Task: estimate the PBEsol result for HfO2: monoclinic HfO2 with 1 N and 1 Si added, and 1 O removed, in charge state +2, structure b37e6f.
Answer: E − E_initial 0.34 eV

Task: estimate the r²SCAN+U result for monoclinic Cr2TiO5 [C2/c, #15].
Answer: magnetic moment per atom 0.00 μ_B/atom

Task: estimate the HSE06 result for scheelite-type NaLaW2O8 [I-4, #82].
Answer: calculated minimum direct energy gap 5.77 eV
In the lab, NaLaW2O8 (I41/a) shows an optical gap of 4.07 eV (powder, UV absorption spectroscopy).

Task: estimate the r2SCAN result for trigonal KBaSrIr [P3m1, #156].
Answer: ρ 3.94 g/cm³, atomization energy per atom 3.02 eV per atom and D(EF) 0.63 per eV per atom

Task: estimate the MACE-MPA-0+D3(BJ) (machine-learned potential) result for the (010) surface of MgZnO2 [Cm] (8.3 Å film).
Answer: surface energy γ 1.48 J m-2

Task: estimate the LDA result for a Hg substitutional on Al (Hg_Al) (3-fold site) in trigonal Al2NP [P3m1, #156] (1-in-18 replacement).
Answer: calculated gap between the highest occupied and lowest unoccupied levels 0.000 eV

Task: estimate the DD-r²SCANH with spin-orbit coupling result for rhombohedral Rb5(AsO4)(ClO4)2 [R3m, #160].
Answer: calculated bandgap 7.52 eV

Task: estimate the PBEsol+DMFT at 600 K result for Cr3SeCl7 [P3m1] (double counting: following, kelvin: 600).
Answer: percentage of magnetic-ion-derived states at the poorer edge of the DMFT gap Eg, reported as 0 if Eg is zero or set by a wide band 64 % and average long-lived magnetic moment of the Cr atoms from DMFT 3.1 Bohr magnetons

Q: What does PBE0 give for BaF2 [P63/mmc]?
A: The calculated minimum direct energy gap is 8.99 eV, the ρ is 5.66 g/cm³ and the energy relative to the most stable decomposition products is 134 meV per atom.
Measurements on BaF2 (fluorite, Fm-3m) find a smallest direct gap of 11.0 eV (single crystal, Γ15-Γ1 interband transition, above exciton peak, reflection spectra). Measurements on BaF2 (phase not stated) find a density of 4.89 g/cm³ (cubic).

Task: estimate the r2SCAN result for orthorhombic K2CaMgP2 [Ibam, #72].
Answer: enthalpy of formation -0.88 eV per atom

Q: What does r²SCAN+rVV10 give for sphalerite ZnTe?
A: The effective mass of the large electron polaron is 0.118 m₀, the Fröhlich electron–LO-phonon coupling constant α for the conduction band is 0.24, the Fröhlich polaron binding energy for electrons is 6.1 meV, the dimensionless Fröhlich parameter α (holes) is 0.49, the binding energy of the large hole polaron is 12.8 meV and the mean longitudinal optical phonon energy ħω_LO is 26 meV.

Q: What does PBEsol give for hexagonal ScCuCd [P-62m, #189]?
A: The mean atomic volume is 17.7 Å³ per atom.

Q: What does r²SCAN+D3 with independent particles and HSE06's gap, at 589 nm give for orthorhombic HfTi2N3Br3 [Pmmn, #59] (gap: HSE06, wavelength: 589, thickness: 500)?
A: The refractive index n (λ = 589 nm) is 2.80 and the Δn at 589 nm is 0.708.

Task: estimate the LDA+U result for a two-dimensional crystal of orthorhombic VCrO2Cl2 [Pmm2, #25] (layer number N = 1).
Answer: cleaving energy 0.19 J m-2

Q: What does PET-OMAD-S (machine-learned potential) give for tetragonal Ag2BrCl [P4/mmm, #123]?
A: The aggregate shear-wave velocity VS is 1.184 km s⁻¹ and the θD from elastic constants is 143.7 K.

Q: What does r2SCAN give for hexagonal CuO [P6_422, #181]?
A: The calculated minimum direct energy gap is 0.78 eV.

Task: estimate the HSE06 result for orthorhombic YCuGeS3 [Cmcm, #63].
Answer: calculated bandgap 1.82 eV

Task: estimate the HSE06+D3(BJ) result for half-Heusler NaZnAs.
Answer: calculated bandgap 0.70 eV

Task: estimate the LDA result for tetragonal LiH4Cl5 [I-4, #82].
Answer: attenuation length at a wavelength of 30.4 nm from time-dependent DFT 368.7 nm, attenuation length at a wavelength of 58.4 nm from time-dependent DFT 13.1 nm, TD-DFT reflectivity R at λ = 30.4 nm 0.23 %, TD-DFT reflectivity R at λ = 58.4 nm 6.3 % and ratio of the absorption depth at 30.4 nm to that at 58.4 nm 28.2

Q: What does r²SCAN+U give for CoMnCrO4 [Imma]?
A: The enthalpy of formation is -1.91 eV per atom.

Task: estimate the PBEsol result for tetragonal SnPbTe2 [P4/mmm, #123].
Answer: aggregate shear-wave velocity VS 1.970 km s⁻¹ and θD from elastic constants 204.5 K
Experiment gives Pb0.50Sn0.50Te (alloy, NaCl structure, Fm-3m) a Debye temperature of 181.7 K (from elastic constants, from room-temperature elastic constants).

Q: What does PET-MAD-S 1.6 (machine-learned potential) give for cubic WRuGe2 [Fm-3m, #225]?
A: The minimum optical phonon frequency ω_min at the Γ point (imaginary modes negative) is 128.9 cm-1.

Task: estimate the r2SCAN result for D022 TiAl3 [I4/mmm].
Answer: solar absorption efficiency of a flat surface 47 %, negative of the ratio of the real to the imaginary part of the permittivity at 300 nm 0.00, reflectivity at 300 nm 49 %, visible light transmittance of a film 10 nm thick 15 % and 300 nm reflectivity contrast between light polarizations 10 points

Q: What does MACE-MPA-0 (machine-learned potential) give for CuAu-ordered Ga2PAs [P-4m2] (+0.8% biaxial strain in the (001) plane)?
A: The elastic strain energy is 1.053 meV per atom and the ⟨σ∥⟩ (tension positive) is 0.939 GPa.

Q: What does r²SCAN+rVV10 give for LaPtIn [P-62m]?
A: The enthalpy of formation is -1.09 eV per atom.

Task: estimate the r2SCAN result for trigonal CaMg2Sb2 [P-3m1, #164].
Answer: mean atomic volume 28.4 Å³ per atom
Experimentally, it has a volume of 28.51 Å³/atom (diffraction).

Task: estimate the r2SCAN result for rhombohedral Co7Si3 [R-3m, #166].
Answer: misfit strain for the best symmetry-preserving match to Si(111) 1.4 %, minimal coincident interface area (MCIA) with Si(111) at 2% tolerance 13 Å², misfit strain for the best simple symmetry-preserving match to Si(111) 1.4 % and lattice mismatch strain with Si(111) at the best simple match 1.4 %

Task: estimate the r²SCAN+U result for tetragonal MnO(SO4) [P4/n, #85].
Answer: calculated minimum direct energy gap 0.99 eV

Task: estimate the r²SCAN+rVV10 result for K10I9 [C2/m].
Answer: ρ 2.98 g/cm³, energy relative to the most stable decomposition products 23 meV per atom and atomization energy per atom 2.76 eV per atom

Q: What does r²SCAN+D4 give for CdSb2O4 [C2/m]?
A: The ρ is 6.20 g/cm³ and the energy relative to the most stable decomposition products is 15 meV per atom.

Task: estimate the r²SCAN+rVV10 result for La2Cu2I [P-6m2].
Answer: enthalpy of formation -0.68 eV per atom

Q: What does r²SCAN, of the electrons alone, at long wavelengths give for monoclinic LiVO3 [C2/m, #12]?
A: The birefringence is 0.450 and the optical refractive index is 2.072.